Compound & Space group & Case & Functional & Remark & Result & expt. \\
\hline
CsBi$_2$ClF$_6$ & Amm2 & - & r²SCAN+rVV10 & - & average volume per atom 18.2 Å^3/atom & - \\
WTeO$_6$ & R$\bar{3}$ & - & r²SCAN, averaged at 300 K & - & average hole effective mass 3.30 m_e & - \\
RhO2 & P42/mnm & at 6 GPa & r2SCAN & - & calculated bandgap energy 0.00 eV & - \\
lithium ozonide & Imm2 & - & r²SCAN+rVV10 & - & mass per unit volume 2.41 g/cc; ΔE vs. competing phases 105 meV atom⁻¹; cohesive energy E$_c$ 3.25 eV atom⁻¹ & - \\
BaZn & Pm$\bar{3}$m & - & PBEsol & doubtful & α$_V$/3 (300 K) 19.59 10⁻⁶/K & - \\
RhCuTi2 & P4/mmm & - & WC & - & density of electronic states g(E) within roughly 0.2 eV on either side of the Fermi level 1.168 states/eV per atom; mean carrier speed at the Fermi energy 2.055 10⁵ m/s & - \\
cesium auride & Pm$\bar{3}$m & -2.4% uniaxial deformation along [001] & PBE & - & hole conductivity effective mass (directional harmonic mean) 0.145 m_e & - \\
CaCd$_2$P$_2$ & P$\bar{3}$m1 & - & r2SCAN & - & high-frequency dielectric constant 9.92; lowest optical phonon frequency ω$_{opt}$(Γ) 77 cm⁻¹; frequency of the highest optical mode at the Γ point (LO–TO splitting included) 309 cm⁻¹; average frequency of the IR-active modes 193 cm⁻¹ & - \\
Au$_3$ScBr$_6$ & P312 & - & r2SCAN & - & total (electronic + ionic) dielectric constant 6.5 & - \\
magnesium selenide & P4$_2$/mnm & - & HSEsol & - & E$_f$ -1.38 eV atom⁻¹ & MgSe (Fm-3m): formation enthalpy = -293 kJ/mol, or -1.52 eV/atom (powder, tabulated experimental enthalpy) \\
Na$_2$Zr(BO$_3$)$_2$ & R$\bar{3}$ & - & r2SCAN & - & total magnetic moment per atom 0.00 Bohr magnetons per atom & - \\
Bi$_2$Sb$_2$Se$_3$Te$_3$ & Cm & -1% uniaxial deformation along [010] & LDA & doubtful: the gap is so narrow that the bands may be crossed or inverted & calculated bandgap energy 0.11 eV & - \\
YCu$_2$In & Fm$\bar{3}$m & at the lattice parameters of YAg$_2$In & PBEsol & - & min. optical phonon freq. at Γ (imag. as negative) 73.27 cm⁻¹ & - \\
La2O2Te & I4/mmm & temperature: 300, bands: hse06, carriers: holes, doping: 19 & r²SCAN's bands fitted to HSE06's (with spin-orbit coupling) & - & band-gap energy of the bands employed, from HSE06 with spin-orbit coupling (SOC) 2.58 eV & - \\
PtSeS & R3m & carriers: electrons, per-atom: 0.1 & r2SCAN & - & superconducting critical temperature T$_c$ with 0.1 added electrons per atom in r2SCAN 6.1 K; r2SCAN superconducting transition temperature from anisotropic theory with 0.1 added electrons per atom 6.4 K; λ (r2SCAN, electron doping of 0.1 e/atom) 0.66; α²F-weighted log-average phonon energy from r2SCAN with 0.1 excess electrons per atom 18.3 meV & - \\
LiMgIr$_2$ & Fm$\bar{3}$m & - & PBE & - & lowest plasma frequency ω$_p$ along any direction 8.09 eV; free-carrier plasma frequency along the direction where it is highest 8.09 eV; v$_F$ (rms) 5.92 10⁵ m/s; resistivity × mean free path (ρλ) 5.1 10⁻¹⁶ Ω m²; ρλ along the best axis 5.1 10⁻¹⁶ Ω m²; resistivity–mean free path product along the least favorable axis 5.1 10⁻¹⁶ Ω m² & - \\
BaB$_3$O$_5$Cl & P$\bar{4}$2$_1$m & - & HSE06 & - & calculated bandgap energy 5.43 eV & - \\
Ho$_4$MnS$_7$ & Cm & - & r2SCAN & - & mass per unit volume 6.01 g/cc; ΔE vs. competing phases 32 meV atom⁻¹ & - \\
ZrMoC & I4$_1$md & at the lattice parameters of TiMoC & r2SCAN & - & density of electronic states g(E) within roughly 0.2 eV on either side of the Fermi level 0.498 states/eV per atom; polarization-averaged intraband plasma energy 3.300 eV; ħω_p,ab 3.673 eV; c-axis Drude plasma frequency 2.388 eV; direction-averaged resistivity scaling figure of merit (ρ$_{0λ}$) 17.95 10⁻¹⁶ Ω m²; in-plane ρλ product 15.18 10⁻¹⁶ Ω m² & - \\
lead squarate & C2/m & - & HSE06, on the structure from r²SCAN & - & optical dielectric constant ε$_∞$ calculated with HSE06 3.70 & - \\
MnAsO2F2 & C2/c & - & r2SCAN & - & highest spin moment of any atom 3.790 μB & - \\
cadmium sulfide & P6$_3$mc & at the lattice parameters of CdSe & PET-OMat-S (machine-learned potential) & - & arithmetic mean of the Voigt and Reuss shear moduli 17.98 GPa; E$_{VRH}$ 44.04 GPa; single-crystal elastic constant C11 52.06 GPa; single-crystal elastic constant C12 16.81 GPa; single-crystal elastic constant C13 11.52 GPa; single-crystal elastic constant C33 56.31 GPa & unstrained CdS (P63mc): Young's modulus = 45 GPa; unstrained CdS (hexagonal, P63mc): shear modulus = 15 GPa (293 K, polycrystal average from single-crystal data), C12 = 52.08 GPa (single crystal, 298 K), C13 = 47.5 GPa (single crystal, 298 K), C33 = 93.61 GPa (single crystal, 298 K); unstrained CdS (wurtzite, P63mc): C11 = 84.3 GPa \\
rock salt barium oxide & - & at p = 1.5 GPa & LDA & - & Poisson's ratio (Voigt–Reuss–Hill average) 0.305; polycrystalline P-wave velocity 4.834 km s⁻¹; speed of sound (shear waves, polycrystal) 2.560 km s⁻¹; Debye temperature derived from elastic moduli 313.9 K & BaO (Fm-3m) at ambient pressure: Debye temperature = 320 K; BaO (rock salt, Fm-3m) at ambient pressure: Poisson's ratio = 0.297 (298 K, adiabatic, Hill average of single-crystal constants, ultrasonic pulse), longitudinal speed of sound = 4.489 km/s (280 K, adiabatic, Hill average of single-crystal constants, ultrasonic pulse), transverse speed of sound = 2.43 km/s (polycrystal) \\
Mn3Co3As2S & P-62m & - & PBE & - & average volume per atom 12.2 Å^3/atom & - \\
Li2HgSnSe4 & I-42m & - & r2SCAN & - & high-frequency dielectric constant 6.42; lowest optic-mode frequency ω$_{opt}$,min 40 cm⁻¹; frequency of the highest optical mode at the Γ point (LO–TO splitting included) 364 cm⁻¹; maximum refractive index n over all polarization directions 2.60; mean Born dynamical charge on Sn 2.98 e & - \\
CaAl$_2$Ge$_2$ & P$\bar{3}$m1 & - & r2SCAN & - & average volume per atom 21.5 Å^3/atom & volume = 21.68 Å³/atom (293 K, diffraction) \\
body-centered cubic niobium & - & at p = 4 GPa & PBEsol & - & bulk elastic modulus 196 GPa & Nb (bcc, Im-3m) at ambient pressure: bulk modulus = 171 GPa \\
CaAl$_2$Si$_2$ & P$\bar{3}$m1 & at the lattice parameters of SrAl$_2$Si$_2$ & PBE+SOC & - & calculated bandgap energy 0.00 eV & unstrained CaAl2Si2 (CaAl2Si2 type, P-3m1): band gap = 0 eV (a metal, no gap) \\
monoclinic silver dimolybdate & - & - & r2SCAN & - & average volume per atom 13.5 Å^3/atom & Ag2Mo2O7 (P-1): volume = 13.36 Å³/atom (diffraction) \\
RbLiSb$_2$O$_6$ & P$\bar{3}$1m & - & r²SCAN+rVV10 & - & average volume per atom 15.8 Å^3/atom & - \\
In$_2$NCl & Pmn2$_1$ & freestanding sheet, number of layers: 2 & SevenNet-l3i5+D3(BJ) (machine-learned potential) & - & cleavage energy 0.40 J m-2 & - \\
zinc-blende CdTe & F-43m & at 3 GPa & PBEsol & - & average volume per atom 32.1 Å^3/atom & CdTe (F-43m) at ambient pressure: volume = 34.01 Å³/atom (diffraction) \\